{"formula": "GaAs with 32% AlAs, doped with 10^17.4 cm⁻³ Be, grown at 700 °C with anion share 0.5", "xc": "Our DFT code (r²SCAN)", "remark": "in holes, at the solubility limit", "common logarithm of the doping limit per cubic centimetre": 20.12}
{"formula": "Ge2SbBiSe5", "case": "ultrathin sheet", "xc": "DFT (LDA)", "remark": "doubtful", "valence band maximum below the vacuum level [eV]": 5.61}
{"formula": "BaPtH6", "sg": "R-3m, No. 166", "xc": "DFT-r2SCAN", "volumetric mass density [g cm⁻³]": 5.88, "formation energy ΔE_cp relative to the most competing phases [meV atom⁻¹]": -59, "cohesive energy [eV atom⁻¹]": 3.27}
{"formula": "ZnSc2S4", "sg": "Fd-3m, No. 227", "xc": "r²SCAN+rVV10", "E_form [eV atom⁻¹]": -1.86}
{"formula": "fluorite-type LaH2", "case": "+1% biaxial strain in the (001) plane", "experiment": "unstrained LaH2 (Fm-3m): volume = 15.00 Å³/atom (diffraction)", "xc": "DFT-PBEsol", "volume per atom [Å3/atom]": 14.7}
{"formula": "zinc-blende ZnS", "sg": "F-43m", "experiment": "longitudinal speed of sound = 5.36 km/s (sphalerite), transverse speed of sound = 2.56 km/s (sphalerite), Debye temperature = 350 K (zinc blende, from elastic constants)", "xc": "DFT (LDA)", "polycrystalline longitudinal sound velocity [km/s]": 5.607, "transverse wave speed c_T in a polycrystalline solid [km/s]": 2.941, "Debye temperature from elastic constants [K]": 370.3}
{"formula": "LiCaN", "sg": "Pnma, No. 62", "xc": "a calculation of effective masses (r²SCAN on HSE06's structure, without spin-orbit coupling)", "avg. m_h* [mₑ]": 2.77, "electron effective mass for density of states calculations [mₑ]": 0.33, "m*_e along the lightest axis [mₑ]": 0.30, "heaviest principal electron mass [mₑ]": 0.37, "splitting between the lowest and next conduction bands at the conduction band minimum [eV]": 0.76, "density of states effective mass of holes m_dh [mₑ]": 3.91}
{"formula": "CsRb2Au3Bi2", "sg": "R-3m", "case": "temperature: 300, doping: 20", "xc": "scattering in proportion to the density of states in r²SCAN with spin-orbit coupling", "thermopower at 300 K for electron doping of 10²⁰ cm⁻³ in the DOS scattering model [μV K⁻¹]": 8, "p-type Seebeck coefficient S (10²⁰ cm⁻³, 300 K, DOS-proportional scattering) [μV K⁻¹]": 192}
{"formula": "rock-salt NaBr", "sg": "Fm-3m", "experiment": "bulk modulus = 19.9 GPa (NaCl structure, 298 K, adiabatic)", "xc": "DFT-PBEsol", "bulk elastic modulus [GPa]": 22}
{"formula": "fluorite CdF2", "case": "-1.2% biaxial strain in the (001) plane", "experiment": "unstrained CdF2 (Fm-3m): static permittivity = 8.33 (300 K, at 0.1-10 MHz)", "xc": "DFT-PBEsol", "ε(0)": 8.3}
{"formula": "w-BN", "sg": "P63mc, No. 186", "experiment": "BN (cubic (c-BN), F-43m): shear modulus = 405 GPa; BN (α, P63/mmc): Young's modulus = 84.83 GPa (ceramic, 298 K, hot-pressed, parallel to pressing direction)", "xc": "DFT-PBEsol", "G_Hill [GPa]": 389.5, "polycrystalline Young's modulus (Hill) [GPa]": 875.0, "elastic tensor component C11 [GPa]": 951.1, "elastic tensor component C12 [GPa]": 139.9, "elastic tensor component C13 [GPa]": 62.18}
{"formula": "NbRh", "sg": "Pmma, No. 51", "xc": "DFT-r2SCAN", "volumetric mass density [g cm⁻³]": 10.39, "formation energy ΔE_cp relative to the most competing phases [meV atom⁻¹]": 6, "cohesive energy [eV atom⁻¹]": 6.38, "density of states at the Fermi level [per eV per atom]": 0.83}
{"formula": "Ag", "sg": "Fm-3m, No. 225", "xc": "r²SCAN+D4", "density of states within about 0.4 eV of the Fermi energy [states/eV per atom]": 0.292}
{"formula": "Li2ZnMo2O5", "sg": "Cm, No. 8", "xc": "r²SCAN+U", "volumetric mass density [g cm⁻³]": 5.52, "formation energy ΔE_cp relative to the most competing phases [meV atom⁻¹]": 17}
{"formula": "CdSnGe2O4", "sg": "Cm, No. 8", "case": "on the lattice of MgSnGe2O4", "xc": "DFT (LDA)", "calculated E_g^dir [eV]": 1.177}
{"formula": "KPaO3", "sg": "P4/mbm, No. 127", "xc": "DFT-HSE06", "calculated E_g [eV]": 5.02}
{"formula": "Na3SnS3", "sg": "R-3, No. 148", "xc": "DFT-HSE06", "calculated smallest direct band-gap energy E_g,dir [eV]": 2.71}
{"formula": "NaIr2As2", "sg": "I4/mmm, No. 139", "xc": "DFT-r2SCAN", "volume per atom [Å3/atom]": 19.8}
{"formula": "Ba3MnN3", "sg": "P63/m, No. 176", "xc": "DFT-r2SCAN", "volumetric mass density [g cm⁻³]": 5.31, "formation energy ΔE_cp relative to the most competing phases [meV atom⁻¹]": -56, "cohesive energy [eV atom⁻¹]": 4.21, "density of states at the Fermi level [per eV per atom]": 0.33}
{"formula": "MoSeTe", "sg": "P-6m2", "xc": "r²SCAN+rVV10", "remark": "doubtful: it includes the strain energy of another functional's geometry", "E_form [eV atom⁻¹]": -0.48}
{"formula": "CrB-type CaSi", "sg": "Cmcm, No. 63", "case": "+1.6% biaxial strain in the (001) plane", "experiment": "unstrained CaSi (CrB type, Cmcm): resistivity = 61.8 μΩ cm (300 K, four-point van der Pauw)", "xc": "DFT-r2SCAN", "resistivity ρ at 300 K [micro-ohm cm]": 40.2}
{"formula": "LaFeNi2", "sg": "C2/m", "xc": "DFT-r2SCAN", "E_form [eV atom⁻¹]": -0.09}
{"formula": "Cu film deposited at 0.3 ML/s on the Pd(100) substrate held at 390 K", "xc": "VASP (PBE)", "terrace migration energy E_m [eV]": 0.666, "activation energy for step descent [eV]": 0.515, "log10 of the number of islands per cm²": 12.81, "exposed seed area fraction after 1 ML of deposition [%]": 0.964, "atoms embedded in the seed layer by exchange [%]": 0.2}
{"formula": "Mn2WO6", "sg": "P42/mnm", "xc": "r²SCAN+rVV10", "volumetric mass density [g cm⁻³]": 6.83, "formation energy ΔE_cp relative to the most competing phases [meV atom⁻¹]": 24, "cohesive energy [eV atom⁻¹]": 5.83}
{"formula": "chalcopyrite-type CuPN2", "xc": "r²SCANh", "E_form [eV atom⁻¹]": -0.32}
{"formula": "BaNiF4", "sg": "R3m, No. 160", "xc": "DFT-r2SCAN", "volumetric mass density [g cm⁻³]": 5.25, "formation energy ΔE_cp relative to the most competing phases [meV atom⁻¹]": 35, "cohesive energy [eV atom⁻¹]": 4.91}
{"formula": "NaIrAl2", "sg": "Fm-3m", "xc": "DFT-r2SCAN", "volume per atom [Å3/atom]": 15.1}
{"formula": "MgCoNiGa", "sg": "F-43m, No. 216", "case": "no spin", "xc": "DFT-r2SCAN", "volumetric mass density [g cm⁻³]": 7.16, "cohesive energy [eV atom⁻¹]": 3.63, "density of states at the Fermi level [per eV per atom]": 0.54}
{"formula": "LaPtSb2", "sg": "P4/nmm, No. 129", "xc": "DFT-r2SCAN", "volumetric mass density [g cm⁻³]": 9.17, "formation energy ΔE_cp relative to the most competing phases [meV atom⁻¹]": 130, "cohesive energy [eV atom⁻¹]": 4.63, "density of states at the Fermi level [per eV per atom]": 0.73}
{"formula": "WC-type MoC", "xc": "DFT-PBE", "density of states within about 0.2 eV of the Fermi energy [states/eV per atom]": 0.219, "Fermi-surface average of v_F [10⁵ m/s]": 5.463}
{"formula": "RaSrNi2Si2", "sg": "C2221", "xc": "DFT-r2SCAN", "volume per atom [Å3/atom]": 23.8}
{"formula": "L12 PdCu3", "sg": "Pm-3m", "case": "+1.6% biaxial strain in the (001) plane, other dimensions held", "xc": "optB86b-vdW", "density of states within about 0.2 eV of the Fermi energy [states/eV per atom]": 0.382, "energy difference ΔE with respect to the unstrained lattice [meV atom⁻¹]": 6.116, "⟨σ_∥⟩ (tension positive) [GPa]": 4.965}